Calculated properties

Calculations on Ba2Zr3O8 in C2/m with GW (G0W0@r2SCAN) yield a theoretical bandgap energy of 6.2 eV.

Calculations on Ca2Cu in Pnma with PBEsol+D3(BJ) (remark: doubtful: it includes the strain energy of another functional's geometry) yield a heat of formation of 0.0 eV atom⁻¹.

With HSE06, we obtain for SrNb4O11 in P6322 an electronic dielectric constant of 5.07, a refr. index of 2.25, a birefringence Δn of 0.067, a below-gap reflectance of 0.148 and an electronic polarizability of 29.0 Å³ per formula unit.

With r2SCAN, we obtain for ScZr6Zn in Amm2 an imaginary part of the dielectric constant due to interband transitions at 3 eV of 16 and an imaginary part of the dielectric constant due to interband transitions at 5 eV of 6.7.

Calculations on YPd2Ga2 in I4/mmm with r2SCAN yield an unscreened free-carrier plasma energy ħω_p of 5.27 eV, a minimum Drude plasma frequency over polarization directions of 5.12 eV, a lowest bulk plasmon energy of 13.83 eV, a quasi-static Q_LSPR (−ε1/ε2) at 633 nm of 1.2, a solar absorptance at zero transmittance of 32 % and a daylight transmission at 10 nm thickness of 48 %.

With HSE06, we obtain for the (11-20) surface of RbMgRhCl6 in P312 (6.2 Å film) a theoretical lowest direct band-gap energy E_dir of 2.633 eV.

In experiments on the interface of InGaZnO4 with Al2O3, the valence band offset is 0.95 eV (InGaZnO4's edge is the higher, film) and the conduction band offset is 2.35 eV (Al2O3's edge is the higher, film). Calculations on R3m InGaZnO4(11-20) on top of R-3c Al2O3(01-12) with r2SCAN+rVV10 with HSE06 band edges yield a VBM of InGaZnO4 relative to Al2O3 of 0.813 eV and a CBM of InGaZnO4 relative to Al2O3 of -4.40 eV.

In experiments on unstrained CdO (rocksalt, Fm-3m), the highest zone-centre phonon is 262 cm⁻¹ (infrared measurements). Calculations on B1 cadmium(II) oxide (+1.2% (001) biaxial strain) with r2SCAN (remark: without LO-TO splitting) yield a highest phonon wavenumber at q = 0 (without LO–TO splitting) of 298 cm-1.

With r2SCAN, we obtain for Sr2RuCuN in P4/mmm an imaginary part of the dielectric constant due to interband transitions at 0.5 eV of 21, an imaginary part of the dielectric constant due to interband transitions at 0.75 eV of 26, an imaginary part of the dielectric constant due to interband transitions at 1 eV of 25, an imaginary part of the dielectric constant due to interband transitions at 1.25 eV of 20, an imaginary part of the dielectric constant due to interband transitions at 1.5 eV of 14 and an imaginary part of the dielectric constant due to interband transitions at 2 eV of 11.

With r2SCAN, we obtain for the S-C pair (S_N–C_N) in hexagonal gallium(III) nitride a donor level (+1/0) above Ev of 0.12 eV.

Calculations on Hf6FeCo5 in Immm with r2SCAN yield a resistivity–mean free path product along the worst axis of 19.4 ×10⁻¹⁶ Ω m² and a spin polarisation of the current of 55 %.

With r2SCAN+rVV10, we obtain for ordered Cs0.5K1.5AgSb in Pm a distance to the convex hull of 15 meV per atom, an E_coh per atom of 2.41 eV atom⁻¹, a calculated density of 4.16 g/cm^3 and a spin-orbit-corrected formation energy per atom of -0.473 eV atom⁻¹.